{"compound": "tetragonal Ni₉Zn₂Al", "space_group": "P4/mmm", "method": "r²SCAN", "Im ε_inter at ħω = 0.5 eV": 42, "Im ε_inter at ħω = 0.75 eV": 61, "Im ε_inter at ħω = 1 eV": 66, "Im ε_inter at ħω = 1.25 eV": 42, "Im ε_inter at ħω = 1.5 eV": 30, "Im ε_inter at ħω = 2 eV": 20}
{"compound": "IrSb3", "space_group": "Im-3", "method": "HSE06", "volume per atom [Å³ per atom]": 24.9, "experiment": "volume 24.76 Å³/atom (diffraction)"}
{"compound": "tetragonal SrPtGa₃", "space_group": "I4mm", "method": "PET-OMAD-S (machine-learned potential)", "bulk modulus K [GPa]": 73}
{"compound": "C13H11N3O", "space_group": "P-1", "method": "r2SCAN+rVV10", "hole effective mass at 6° from the normal to the bc plane [m_e]": 7.7, "effective mass of holes at 6° to the b-axis [m_e]": 23, "mh* (4° from c*) [m_e]": 50}
{"compound": "trigonal Rb₂LiRhCl₆", "space_group": "P3̄m1", "method": "HSE06", "theoretical E_gap [eV]": 3.33}
{"compound": "orthorhombic CaSnO₃", "system": "N_{O}, 8d site (0.2, 0.55, 0.7), growth conditions most favorable to the defect", "method": "r2SCAN with HSE06 band edges", "formation energy in the +1 charge state with the Fermi level at the valence band maximum [eV]": 1.64, "formation energy in the 0 charge state with the Fermi level at the valence band maximum [eV]": 3.21, "formation energy in the -1 charge state with the Fermi level at the valence band maximum [eV]": 5.83}
{"compound": "cubic CuFe₃O₆", "space_group": "Ia3̄", "method": "r2SCAN+U", "bulk modulus K [GPa]": 197}
{"compound": "monoclinic H₂CdF₄", "space_group": "C2/m", "system": "at 2.5 gigapascals", "method": "DSH", "theoretical min. direct gap [eV]": 10.53}